Simulation summary

Nb2PdSe4 (space group C2/m), at the lattice parameters of Nb2PdTe4 / HISS / calculated band gap: 0.00 eV
C2/m NbAs2(001) on P-4m2 InGaAs2(112) [zincblende (110)] / r²SCAN+rVV10 (remark: this method failed a lab check: work of separation) / work of separation: 1.81 J/m²
K2Zr3OF12 (space group R-3m) / r²SCAN / volume: 13.6 Å³/atom; vs expt.: volume 13.69 Å³/atom (diffraction)
Ca5Pt2Ag2 (space group Cmce) / r²SCAN / unscreened plasma energy of free electrons: 3.07 eV / least unscreened plasma energy over polarisations: 2.85 eV / lowest plasmon: 9.73 eV / plasmonic quality −ε1/ε2 at 633 nm: 0.50 / sunlight absorbed by an opaque piece: 41 % / daylight through a 10 nm film: 40 %
Ca3Pt2Zn2P4 (space group P-3m1) / r²SCAN / states at the Fermi level per eV per atom of its element (Ca 3d): 0.13 / states at the Fermi level per eV per atom of its element (Pt 5d): 0.42 / states at the Fermi level per eV per atom of its element (Zn 3d): 0.001 / states at the Fermi level per eV per atom of its element (P 3p): 0.27
MoReS2Te2 (space group Imm2), (001) in-plane biaxial strain of -1.6% / PBEsol / density of states within about 0.4 eV of the Fermi level: 0.385 states/eV per atom / energy relative to the unstrained cell: 3.712 meV/atom / mean in-plane stress, positive in tension: -1.744 GPa
La2GaSe (space group Cmcm) / r²SCAN+rVV10 / elastic constant (C44): 22.3 GPa / elastic constant (C55): 68.6 GPa / elastic constant (C66): 24.4 GPa
In2Si2O7 (space group C2/m) / r²SCANh / net moment: 0.00 μB/atom
a-Si0.58Sr0.29Y0.13Ox / r²SCAN (remark: a learned potential made the glass) / static dielectric constant: 8.93
GaN, vacancy-Ca pair (V_{Ga}–Ca_{Ga}) / HSE06 (remark: Ca_Ga–v_Ga(+2) can rearrange into a lower defect; the host may rearrange around Ca_Ga–v_Ga(+2); Ca_Ga–v_Ga can rearrange into a lower defect) / binding energy (positive if they attract) (Ca_Ga(+1) + v_Ga(+1) → Ca_Ga–v_Ga(+2)): 2.64 eV
Sc6CoGa5 (space group Cmmm) / r²SCAN / field gradient Vzz (Co): -0.32 ×10²¹ V/m² / field gradient's asymmetry (Co): 0.13 / quadrupole coupling size (Co): 3.27 MHz / highest NQR line (Co): 0.700 MHz
MgTiCoRh (space group F-43m) / r²SCAN / net moment: 0.00 μB/atom
SrYAgSe3 (space group Cmcm), positive charge carriers (holes) / HSE06 + spin-orbit coupling / Seebeck coefficient at 900 K (doping 1e+18 per cm³): 642 μV/K / Seebeck coefficient at 900 K (doping 1e+19 per cm³): 445 μV/K / Seebeck coefficient at 900 K (doping 1e+20 per cm³): 256 μV/K / Seebeck coefficient at 900 K (doping 1e+21 per cm³): 103 μV/K
diamond (C), C-Sn pair (C_{i}–Sn_{C}) / HSE06 (remark: Sn_C–C_i(+1) may not be converged) / net spin moment (charge +1): 1 μB
Ti2Cu2C (space group R-3m), at the lattice parameters of Ti2Au2C / r²SCAN / mean distance to the nearest neighbour: 2.350 Å / mean distance from the Cu site to its 13 nearest neighbours: 2.978 Å
Mg2Ru5SiB2 (space group P4/mbm) / r²SCAN / energy of formation: -0.35 eV/atom
CsK2TlCl4 (space group P2/m) / PET-OMat-S (machine-learned potential) / volume: 35.9 Å³/atom
TiMo (space group Cmmm) / r²SCAN / volume: 15.8 Å³/atom
GaSn4Te5 (space group Immm) / r²SCAN+rVV10 / states at Fermi level with spin-orbit coupling: 0.35 per eV per atom
B2O3 (space group R-3c), (0001) slab / r²SCAN / surface ionization energy: 7.54 eV
Si, W interstitial / r²SCAN with HSE06 band edges / zero phonon line (electron capture at charge +1): 0.69 eV / relaxation energy (electron capture at charge +1): 0.09 eV / emission peak if radiative (electron capture at charge +1): 0.60 eV / emission width at 300 K (electron capture at charge +1): 0.17 eV
CaP (space group P-62m), positive charge carriers (holes) / HSE06 + spin-orbit coupling / Seebeck coefficient at 300 K (doping 1e+18 per cm³): 447 μV/K / Seebeck coefficient at 300 K (doping 1e+19 per cm³): 258 μV/K / Seebeck coefficient at 300 K (doping 1e+20 per cm³): 106 μV/K / Seebeck coefficient at 300 K (doping 1e+21 per cm³): 27 μV/K
HfTiN2O (space group I4mm) / r²SCAN / bulk modulus: 173 GPa
LaVS3 (space group Pnma) / HSE06 / calculated band gap: 0.99 eV